Crystal  Symmetry  Case  Theory  Remark  Result  expt.
caesium tantalate (CsTaO3)  Cmmm, no. 65  -  DFT (r2SCAN)  -  formation energy -2.7 eV/atom  -
TaW2Si6  C222, no. 21  -  r2SCAN+rVV10  -  shear modulus G 172 GPa; elastic modulus 411 GPa  -
C2HCl5  Pnma  at 2 GPa  DFT-LDA  -  m_h* (harmonic average over directions) 2.817 mₑ  -
La12Fe6Sb  Im-3  -  DFT (r2SCAN)  -  electron occupation of the 5s subshell per antimony atom 1.6; barycentre of the filled part of the Sb 5s band referenced to the Fermi energy -9.40 eV; electron occupation of the 5p subshell per antimony atom 3.8; barycentre of the filled part of the Sb 5p band referenced to the Fermi energy -2.70 eV  -
CoSnGe  F-43m, no. 216  -  DFT (r2SCAN)  -  real part of the dielectric function at 633 nm 10; imaginary dielectric function ε_2(633 nm) 22  -
strontium molybdate(VI) (SrMoO4)  P21/c, no. 14  T/K = 300  DFT (r2SCAN)  -  lattice thermal conductivity along the a axis 0.95 W/mK; κ_L along b 0.99 W/mK; κ_lat (c axis) 1.0 W/mK  SrMoO4 (I41/a): thermal conductivity = 4.04 W/(m K) (in the basal plane, 295 K, quoted from Flournoy and Brixner 1965); SrMoO4 (tetragonal, I41/a): thermal conductivity = 4.2 W/(m K) (single crystal, along c, 300 K)
Na2In2GeSe6  Cc, no. 9  -  r2SCAN+rVV10  -  ΔE_hull 0.0 meV/atom; cohesive energy of the solid 3.35 eV/atom; ρ_calc 4.37 g/cm³  density = 4.38 g/cm³ (monoclinic, calculated from X-ray cell)
Y4Al2O9  P21/c  interstitial Al  r2SCAN with HSE06 band edges  further charges may be stable  zero-phonon line (ZPL) for hole capture at q = +1 3.88 eV; relaxation energy for hole capture in charge state +1 1.32 eV; ⟨ħω⟩ (h⁺ capture, initial q = +1) 68 meV; lower-bound Huang-Rhys factor for capture of a hole by the defect with charge +1 19.3; ΔE_b (classical, nonradiative hole capture, q = +1) 1.24 eV; luminescence band maximum for radiative capture of a hole by the defect with charge +1 2.56 eV  -
CsLiUCl5  C2/c, no. 15  -  r2SCAN+U shifted to the HSE06 gap  -  direct absorption edge (α = 1 μm⁻¹) 3.10 eV; calculated E_onset − E_g 0.02 eV; direct absorption edge (α = 10 μm⁻¹) 3.18 eV; direct optical absorption coefficient α at λ = 589 nm 0.00 per μm; photovoltaic efficiency limit of a 0.5 μm film from direct optical transitions 3.4 %  -
Rb3Mn2SnCl9  P-3m1, no. 164  -  r2SCAN+U+rVV10  -  electron occupation of the 4p subshell per rubidium atom 6.0; occupied Rb 4p band centre relative to the VBM -10.43 eV; electron occupation of the 3d subshell per manganese atom 5.2; occupied Mn 3d band centre relative to the VBM -3.56 eV; electron occupation of the 5s subshell per tin atom 1.9; occupied Sn 5s band centre relative to the VBM -4.62 eV  -
rock salt lead(II) selenide  -  r2SCAN+rVV10 optimized structure  DFT (PBEsol)  on the structure from r²SCAN+rVV10, of the electrons alone, at long wavelengths  refractive index (RI) 4.85; Δn 0.000  refractive index = 4.54 (NaCl-type, at 6000 nm)
CaLaAgS3  Pnma, no. 62  -  DFT (r2SCAN)  -  volume per atom 23 Å^3/atom  -
InSnSbTe  R3m, no. 160  -  r2SCAN+rVV10  -  net spin moment 0.0 Bohr magnetons per atom  -
GeSi2  Imma, no. 74  uniaxially strained by -0.5% along [010]  r2SCAN0  -  calculated bandgap 1.7 eV  -
Zr2TaSiC4  P3m1, no. 156  -  DFT (PBEsol)  -  volume per atom 14 Å^3/atom  -
BaGaSb  P3m1, no. 156  -  r2SCAN+rVV10  -  absolute value of eQV_zz/h at the gallium nucleus 13.2 MHz; highest NQR transition frequency for Ga 6.59 MHz; zz component of the Sb electric-field-gradient tensor in its principal axis system -11.1 ×10²¹ V/m²; η_Q(Sb) 0.00; absolute value of eQV_zz/h at the antimony nucleus 146 MHz; highest NQR transition frequency for Sb 43.7 MHz  -